Calculated properties

AuBr (Cmme, no. 67)
functional: HSE06 with spin-orbit coupling
excess of the least direct gap over the band gap by HSE06 with spin-orbit coupling: 0.17 eV
narrowing of HSE06's band gap by spin-orbit coupling: 0.03 eV

Li₂GaBSe₄ (I4̄, no. 82)
functional: HSE06
calculated least direct gap: 3.47 eV
density: 4.12 g/cm³

NbBr₅ (P1̄, no. 2)
functional: HSE06+D3
calculated least direct gap: 2.54 eV
density: 4.57 g/cm³
energy above competing phases: -98 meV/atom
observed: NbBr5 (phase not stated): density = 4.4 g/cm³

SrGeN2 (P4/nmm)
functional: PBE+D2
remark: doubtful
density of states within about 0.2 eV of the Fermi level: 0.150 states/eV per atom

Zr8Fe4B (Fd-3m), double counting: fixed, kelvin: 600
functional: PBEsol+DMFT at 600 K with a fixed double counting, paramagnetic
paramagnet's gap by DMFT: 0.0 eV
mass enhancement by DMFT: 1.3
electronic heat capacity coefficient γ by DMFT, per formula unit: 39.4 mJ/(mol K²)
paramagnet's largest lasting local moment along one axis by DMFT: 0.4 μB
largest instantaneous local moment along one axis by DMFT: 1.90 μB

Li₄Ge₅O₁₂ (C2/c, no. 15)
functional: r2SCAN
holes' distance to the next band at their edge: 0.03 eV
electrons' least distance to the next band, among the states near their edge: 1.09 eV
holes' least distance to the next band, among the states near their edge: 0.00 eV
distance from the electrons' edge to the other spin's: 0.00 eV
distance from the holes' edge to the other spin's: 0.00 eV

graphite (C) (P6₃/mmc, no. 194), ε_biax = -1.2% in the (0001) plane
functional: rev-vdW-DF2
elastic constant C11: 1158 GPa
elastic constant C12: 234.9 GPa
elastic constant C13: 3.47 GPa
elastic constant C33: 44.29 GPa
elastic constant C44: -2.29 GPa
energy relative to the unstrained cell: 10.80 meV/atom
observed: unstrained C (P63/mmc): C11 = 1109 GPa (single crystal, 300 K), C33 = 36.5 GPa; unstrained C (graphite (hexagonal), P63/mmc): C12 = 180 GPa (single crystal); unstrained C (graphite, P63/mmc): C13 = 15 GPa (velocity of sound), C44 = 4.5 GPa (single crystal, 293 K)

Ag₄CuI₄Br (P2₁, no. 4)
functional: DD-r²SCANH with spin-orbit coupling
calculated band gap: 2.83 eV

ThS₂ (P6₃mc, no. 186)
functional: HSE06
calculated least direct gap: 3.67 eV

NbMoN2 (Pmm2), -3.6% biaxial strain in the (001) plane
functional: PBEsol
density of states within about 0.2 eV of the Fermi level: 0.359 states/eV per atom
energy relative to the unstrained cell: 72.17 meV/atom
mean in-plane stress, positive in tension: -32.51 GPa

Cs₂BaXeO₆ (Fm3̄m, no. 225)
functional: r2SCAN
magnetic moment: 0.00 μB per atom

P₂O₅ (R3̄m, no. 166)
functional: r²SCAN+rVV10
density: 3.05 g/cm³
cohesive energy: 5.16 eV/atom
observed: P2O5 (amorphous, glass): density = 2.382 g/cm³ (195 K); P4O10 (phase not stated): cohesive energy = 6734.3 kJ/mol (enthalpy of atomisation at 298 K)